DFT results

[r2SCAN] Y2PtN2 (I4/mmm): E_f = -1.62 eV per atom
[HSE06] carbon dioxide-V: cell volume per atom = 7.5 Å3/atom [expt.: CO2 (Pa-3): volume 14.82 Å³/atom (150 K, diffraction)]
[r2SCAN] ZnPt2O6 (P-31m): Im ε_inter at ħω = 3 eV = 4.2, Im ε_inter at ħω = 5 eV = 8.9
[r2SCAN] CoNiSi4 (P4/mmm), neutral Co vacancy, Co-rich: ΔEf without atomic relaxation = 3.13 eV, change in net magnetic moment = 0.0 μ_B
[HSE06] HfSi2Ge3N8 (C2/m): calculated band gap = 2.41 eV
[PET-MAD-S 1.6+D3(BJ) (machine-learned potential)] Sc2Se3 (P-3m1): C44 = 8.87 GPa, ν_VRH = 0.274
[r2SCAN] hexagonal Ti2AlO (P6_3/mmc), dilute Sn impurity (remark: it replaces Al; with a chemical potential of -0.72 eV for the replaced atom): ΔH_sol (elemental solute reference) = -0.31 eV
[r2SCAN] cubic Ta2Ru6C (Fm-3m): shear modulus G = 167 GPa, tensile modulus = 425 GPa, Poisson's ratio ν = 0.27, ρ = 13.4 g cm⁻³, bulk modulus of elasticity = 311 GPa, universal anisotropy factor AU = 0.33
[r²SCAN+rVV10] Ba3Pt2Sb4 (C2/m): n(Sb 5p) per atom summed over filled states = 4.0, band center ε_5p − EF of occupied Sb states = -2.91 eV
[r2SCAN] tetragonal ScNi2Pd (P4/mmm): mean Bader effective charge QB of Sc = 1.56 e, mean Bader effective charge QB of Ni = -0.37 e, mean Bader effective charge QB of Pd = -0.83 e
[r2SCAN] tetragonal Ba2SbO4 (I4/mmm): E_f = -2.37 eV per atom
[r2SCAN] Sc2TeO6 (P42/mnm): ρ = 4.90 g cm⁻³, decomposition energy ΔEd (compound minus competing phases) = 11 meV/atom, E_coh per atom = 5.73 eV per atom
[r²SCAN+rVV10] orthorhombic Zn3Te2Se (Imm2): E_f = -0.62 eV per atom
[r2SCAN] monoclinic KBa2PuO6 (P2_1/c): net magnetization = 0.10 μB per atom
[HSE06] tetragonal NbPd9Al2 (P4/mmm), Au_Pd defect (site 2 of 4), 1 out of 36 (remark: doubtful): DOS near EF (about ±0.4 eV) = 0.210 states/eV per atom
[r²SCAN+rVV10] orthorhombic La4GaBiO (Cmcm): calculated Eg^SOC = 0.00 eV